formula, case, theory, remark, result, experiment
body-centered tetragonal In, external pressure of 4 GPa, PET-OMAD-S (machine-learned potential), doubtful: it relaxed to a cell whose proportions differ from the given one's by over 8%, mean linear thermal expansion coefficient at 300 K 19.95 10⁻⁶/K; mean Grüneisen parameter at 300 K 2.073; heat capacity at constant pressure at 300 K 25.53 J/(mol K); entropy at 298.15 K 51.97 J/(mol K), "In (A6 (tetragonal), I4/mmm) at ambient pressure: standard entropy = 58.07 J/(mol K) (298 K); In (I4/mmm) at ambient pressure: linear thermal expansion coefficient = 31.9 10⁻⁶/K (polycrystal, 273 to 373 K), Grüneisen parameter = 2.48 (295 K, thermodynamic); In (face-centered tetragonal, I4/mmm) at ambient pressure: heat capacity = 27.4 J/(mol K) (298 K)"
O3-TiNaO2, "double counting: following, kelvin: 600", PBEsol+DMFT at 600 K, -, "magnetic ions' share of the states at the poorer edge of the gap by DMFT, taken as 0 if there is no gap or a wide band sets it 0.0 %; electronic heat capacity coefficient by DMFT 9.6 mJ/(mol K²)", -